According to SCAN, 3C-gallium phosphide (biaxial ε$_∥$ = +2.4%, (001) plane) has a harmonic mean of the directional hole effective masses of 0.202 m_e, a ΔE vs. the undeformed cell of 13.01 meV atom⁻¹ and a mean in-plane normal stress in the tension-positive convention of 3.576 GPa. As measured, unstrained GaP (F-43m) has a hole mass of 0.5 m_e (298 K).
According to GGA-PBEsol, TlYTe$_2$ in R$\bar{3}$m, #166 has a calculated E$_{gap}$ of 0.26 eV.
According to GGA-PBEsol, HfTiN in Pmn21 has a bulk modulus of 204 GPa.
According to r2SCAN, for the best-conducting or the mean polarisation, Sr$_3$Cu$_2$O$_4$Br$_2$ in I4/mmm, #139 has a threshold energy for interband transitions to give ε″ = 1 (most conductive or averaged polarisation) of 1.60 eV and a lowest plasmon energy ħω_p (highest-conductivity or averaged polarization) of 1.60 eV.
At the PBEsol+DMFT at 600 K with U = 4.8 eV, paramagnetic level, KVCl$_3$ in P6$_3$/mmc, #194 (u: 4.8, double counting: following, kelvin: 600) shows a charge gap of the paramagnetic DMFT solution of 2.2 eV, a maximum persistent local moment μ$_{loc}$ (one Cartesian component, paramagnetic DMFT) of 2.9 μB and a largest single-axis instantaneous local moment from dynamical mean-field theory of 3.01 μB.
At the GGA-PBE level, LiFeS$_2$ in Pna2$_1$, #33 shows a formation energy of -0.76 eV per atom.
At the GGA-PBE level, CaC2-type yttrium dicarbide shows a calculated E$_{gap}$ of 0.00 eV. Measurements on it find a band gap of 0 eV (a metal, no gap).
According to PBEsol+DMFT at 600 K, paramagnetic, Rb$_4$CoO$_2$F$_3$ in P4/nmm, #129 (double counting: following, kelvin: 600) has a charge gap of the paramagnetic DMFT solution of 2.3 eV, a maximum persistent local moment μ$_{loc}$ (one Cartesian component, paramagnetic DMFT) of 3.7 μB and a largest single-axis instantaneous local moment from dynamical mean-field theory of 3.71 μB.
According to a learned potential, harmonic, on a structure that the potential relaxed and DFT didn't, Ta$_5$NiH$_4$ in P$\bar{4}$m2, #115 (element: H) has a lowest zone-center optical phonon frequency (MLIP, imaginary shown as negative) of 61 cm-1, a highest zone-centre mode wavenumber from an ML force field neglecting LO/TO splitting of 1549 cm-1, a minimum phonon frequency over cell-doubling q-points with a machine-learned interatomic potential (negative values denote imaginary frequencies) of 25 cm-1, a most negative phonon frequency (MLIP, 0 if no imaginary modes) of 0 cm-1, a maximum phonon frequency (machine-learning potential) of 1573 cm-1 and a mean phonon frequency ⟨ω⟩ (MLIP) of 623 cm-1.
According to a calculation of effective masses (r2SCAN on HSE06's structure, without spin-orbit coupling), PbLa$_2$S$_4$ in I$\bar{4}$2d, #122 has a mean hole effective mass m$_h$* of 1.47 m_e, an electron density-of-states effective mass of 1.07 m_e, an electron effective mass in the lightest direction of 0.42 m_e, a m*$_e$ along the heaviest axis of 0.99 m_e, an energy of the next band above the CBM at the same k-point, relative to the CBM of 0.59 eV and a hole density-of-states effective mass of 4.55 m_e.
At the r2SCAN+rVV10 level, Cs3Y2Cu3Br12 in P1 shows a density of 4.24 g cm⁻³, an energy relative to competing phases of 70 meV atom⁻¹ and an E$_{coh}$ per atom of 3.62 eV per atom.
According to SCAN, Cd2STe in P-4m2 has a cell volume per atom of 29.7 Å³/atom.
At the r2SCAN meta-GGA level, half-Heusler TiPdSb shows a cell volume per atom of 20.1 Å³/atom.
According to r2SCAN+rVV10, delta-aluminum oxyhydroxide in Pmn2$_1$, #31 has a calculated minimum direct energy gap of 6.90 eV.
According to r2SCAN+U, SrNiF$_6$ in R$\bar{3}$m, #166 has a G-modulus of 30 GPa and an E of 77 GPa.
At the PET-MAD, quasi-harmonic to first order (on a structure that the potential relaxed and DFT didn't) level, hexagonal lanthanum phosphate shows a mean linear thermal expansivity at 300 K calculated with a machine-learned force field (MLFF) of 3.8 ppm/°C, a MLIP-predicted mean CLTE, 300 K to 1000 K of 4.8 ppm/°C, a thermodynamic Grüneisen parameter at 300 K computed with a machine-learned interatomic potential of 0.58, a linear thermal expansion coefficient along the a axis at 300 K from a machine-learning potential of 1.8 ppm/°C, a coefficient of thermal expansion in the b direction at 300 K calculated with a machine learning interatomic potential of 1.8 ppm/°C and a linear thermal expansion coefficient α$_c$ at 300 K calculated with a machine learning interatomic potential of 7.7 ppm/°C. Experimentally, LaPO4 (P21/c) has a linear thermal expansion coefficient of 10 10⁻⁶/K (polycrystal, 293 to 1273 K). Experimentally, LaPO4 (monazite, P21/c) has a linear thermal expansion coefficient of 10.5 10⁻⁶/K and a linear thermal expansion coefficient of 10 10⁻⁶/K (dilatometry).